Li$_{2}$GeTe$_{3}$ (space group Cm) (Cm atomic arrangement) was studied in HSE06 hybrid DFT (remark: doubtful: it includes the strain energy of another functional's geometry), where its energy relative to the Imm2 order equals 103.0 meV/atom. N$_{2}$H$_{8}$AtCl (space group F$\bar{4}$3m) (external pressure of 3 GPa) was studied in r2SCAN meta-GGA, where its lowest optical phonon at the zone centre (negative if imaginary) equals 98.42 cm⁻¹, its mean electronic relative permittivity equals 3.328, its long-wavelength refractive index (mean over directions) equals 1.824 and its birefringence (extraordinary less ordinary index) equals 0.000. YGaO$_{3}$ (space group C2/c) was studied in r2SCAN meta-GGA, where its energy above hull equals 55 meV/atom, its cohesive energy equals 6.07 eV/atom and its density equals 5.15 g/cm³. Within r²SCAN+rVV10, FeCo (110) with a cubic ZrO$_{2}$ (110) (distorted by relaxation) overlayer (remark: it rests on a soft mode; an idealized interface; this method failed its lab check) is found to have an inverse interface capacitance with relaxed ions of 0.8 m²/F and an added equivalent oxide thickness with relaxed ions of 0.3 Å. Li$_{2}$LaPuF$_{8}$ (space group I$\bar{4}$) was studied in r²SCAN shifted to the HSE06 gap, where its onset of direct absorption at 1 per μm equals 4.23 eV, its calculated onset above band gap equals 0.52 eV, its onset of direct absorption at 10 per μm equals 6.93 eV, its direct absorption at 589 nm equals 0.00 per μm and its efficiency of an ideal solar cell 0.5 μm thick by direct absorption equals 0.1 %. Within r²SCAN+rVV10, RbCaZnI$_{5}$ (space group C2/c) is found to have an electrons per atom (filled shells, Rb 4p) of 6.0, a band centre from the valence band top (filled shells, Rb 4p) of -9.79 eV, an electrons per atom (filled shells, Zn 3d) of 10, a band centre from the valence band top (filled shells, Zn 3d) of -6.00 eV, an electrons per atom (filled shells, I 5p) of 5.7 and a band centre from the valence band top (filled shells, I 5p) of -1.17 eV. BiSeBr (space group P3m1) was studied in r²SCAN+rVV10, where its median energy of the optical transitions equals 4.172 eV. Within r2SCAN meta-GGA, Nb$_{14}$MoZn (space group P4/mmm) is found to have an interband ε2 (3 eV) of 18 and an interband ε2 (5 eV) of 17. Within Boltzmann equation in r²SCAN, with O's mass set to 8, GeRuO$_{4}$ (space group Cmmm) (temperature: 300, mass of: O, mass: 8.0) (remark: without scattering by spins) is found to have a mean lattice thermal conductivity at 300 K by the Boltzmann equation in r2SCAN, with one element's mass changed of 70.95 W/(m K), a lattice thermal conductivity in its best direction at 300 K by the Boltzmann equation in r2SCAN, with one element's mass changed of 91.95 W/(m K), a lattice thermal conductivity in its worst direction at 300 K by the Boltzmann equation in r2SCAN, with one element's mass changed of 59.33 W/(m K), a ratio of the best direction's lattice thermal conductivity to the worst's at 300 K by the Boltzmann equation in r2SCAN, with one element's mass changed of 1.55, a mean lattice thermal conductivity with one isotope of each element at 300 K by the Boltzmann equation in r2SCAN, with one element's mass changed of 78.94 W/(m K) and a lattice thermal conductivity along a at 300 K by the Boltzmann equation in r2SCAN, with one element's mass changed of 59.33 W/(m K). Within HSE06 hybrid DFT, ErAgSi (space group P$\bar{6}$2m) is found to have a undoped Seebeck coefficient (a, 300 K) of -5 μV/K, a undoped Seebeck coefficient (a, 600 K) of -1 μV/K, a undoped Seebeck coefficient (a, 900 K) of 8 μV/K, a undoped Seebeck coefficient (c, 300 K) of -26 μV/K, a undoped Seebeck coefficient (c, 600 K) of -30 μV/K and a undoped Seebeck coefficient (c, 900 K) of -27 μV/K. C$_{16}$H$_{12}$BrNO$_{5}$S (space group P$\bar{1}$) was studied in r²SCAN+rVV10 shifted to the HSE06 gap, where its refractive index at long wavelengths equals 1.80, its electronic permittivity equals 3.22, its refractive index at 589 nm equals 1.85, its birefringence at long wavelengths equals 0.224, its birefringence at 589 nm equals 0.255 and its Abbe number equals 18. Within GW (G0W0@r²SCAN), SrHfO3 (space group Cmcm) is found to have a calculated least direct gap of 6.33 eV, a quasiparticle weight at valence top of 0.77, a quasiparticle weight at conduction bottom of 0.84, a calculated band gap with spin-orbit coupling of 6.29 eV and a calculated least direct gap with spin-orbit coupling of 6.29 eV. Experimentally, SrHfO3 (Pnma) has a band gap of 6.1 eV (film, spectroscopic ellipsometry). Experimentally, SrHfO3 (cubic perovskite, Pm-3m) has a band gap of 6.1 eV. Within r2SCAN meta-GGA, Rb$_{2}$Be$_{3}$S$_{4}$ (space group Ibam) is found to have a volume of 20.0 Å³ per atom. Within r2SCAN meta-GGA, La$_{2}$Pd$_{4}$InSi$_{3}$ (space group P$\bar{4}$m2) is found to have an elastic constant (C11) of 175 GPa, an elastic constant (C12) of 75.3 GPa, an elastic constant (C13) of 107 GPa, an elastic constant (C33) of 158 GPa, an elastic constant (C44) of 53.7 GPa and an elastic constant (C66) of 32.2 GPa. Ca2MnNbO6 (space group P1) was studied in r2SCAN meta-GGA, where its energy of formation equals -2.96 eV per atom. Within r2SCAN meta-GGA, TiCoNi (space group P-3m1) is found to have a site moments (Ti) of -0.25 μB and a site moments (Co) of 1.24 μB. In3GaAs4 (space group Pm) was studied in PBE0+SOC, where its calculated widest gap near the Fermi level equals 0.883 eV and its calculated gap between filled and empty levels equals 0.883 eV. In the lab, In3GaAs4 (alloy, F-43m) shows a band gap of 0.57 eV (13 K, photoluminescence). Cs$_{4}$CuAlTe$_{4}$ (space group I222) was studied in r2SCAN meta-GGA, where its energy of formation equals -1.03 eV per atom. Rh$_{2}$In$_{5}$ (space group P6$_{3}$/mmc) was studied in r2SCAN meta-GGA, where its width of the hyperbolic range of photon energy equals 0.00 eV, its chroma C* equals 3, its lightness L* equals 78, its redness a* equals -1, its yellowness b* equals 3 and its least plasma energy over polarisations equals 1.87 eV. Within r2SCAN meta-GGA, Y$_{4}$SnN$_{3}$ (space group P6$_{3}$/mmc) is found to have an interband ε2 (0.5 eV) of 28, an interband ε2 (0.75 eV) of 25, an interband ε2 (1 eV) of 24, an interband ε2 (1.25 eV) of 24, an interband ε2 (1.5 eV) of 15 and an interband ε2 (2 eV) of 6.5. monoclinic Bi$_{3}$FeMo$_{2}$O$_{12}$ was studied in HSE06 hybrid DFT, where its calculated band gap equals 3.56 eV. Y$_{2}$Co$_{2}$CIn$_{2}$ (space group C2/m) was studied in DFT (PBEsol), where its density of states within about 0.2 eV of the Fermi level equals 0.642 states/eV per atom. Rb$_{2}$TlTaO$_{4}$ (space group I$\bar{4}$) was studied in HSE06 hybrid DFT, where its calculated least direct gap equals 3.97 eV, its calculated band gap with spin-orbit coupling equals 3.61 eV and its calculated least direct gap with spin-orbit coupling equals 3.86 eV. Gd$_{2}$CF$_{2}$ (space group P$\bar{3}$m1) was studied in r2SCAN meta-GGA, where its field gradient Vzz (Gd) equals 4.74 ×10²¹ V/m², its field gradient's asymmetry (Gd) equals 0.07, its quadrupole coupling size (Gd) equals 145 MHz, its highest NQR line (Gd) equals 72.8 MHz, its field gradient Vzz (C) equals -0.03 ×10²¹ V/m² and its field gradient's asymmetry (C) equals 0.25. Within DFT (PBEsol), BaSrIn$_{2}$ (space group R3m) is found to have a bulk modulus of 19 GPa. Within r²SCAN+rVV10, GeBi$_{2}$Te$_{4}$/SnSe$_{2}$ bilayer is found to have a binding energy of 13.8 meV/Å², a spacing of 3.52 Å and an interface dipole of -0.149 eV. Zr$_{5}$Si$_{3}$P (space group P6$_{3}$/mcm) was studied in r2SCAN meta-GGA, where its states at the Fermi level equals 0.38 per eV per atom. Within r2SCAN meta-GGA, NbPtSi on top of 6H-SiC (000$\bar{1}$) is found to have an interface energy of 1.89 J/m². orthorhombic perovskite BaTiO$_{3}$ (100) with a LiF (100) overlayer was studied in r²SCAN+rVV10, where its work of separation equals 1.39 J/m², its shortest distance across equals 2.09 Å and its interface dipole equals -0.724 eV. In$_{4}$GeSb$_{2}$Te (space group I$\bar{4}$2m) was studied in PET-MAD-S 1.6+D3(BJ) (machine-learned potential) (remark: without LO-TO splitting), where its top optical phonon equals 231 cm⁻¹. Within r2SCAN meta-GGA, CeIr2Ge2 (space group P4/nmm) is found to have an interband ε2 (0.5 eV) of 48, an interband ε2 (0.75 eV) of 35, an interband ε2 (1 eV) of 42, an interband ε2 (1.25 eV) of 27, an interband ε2 (1.5 eV) of 23 and an interband ε2 (2 eV) of 20. Within r²SCAN+rVV10, K9BiP4S16 (space group P21212) is found to have a mean electron mass of 16.00 electron masses.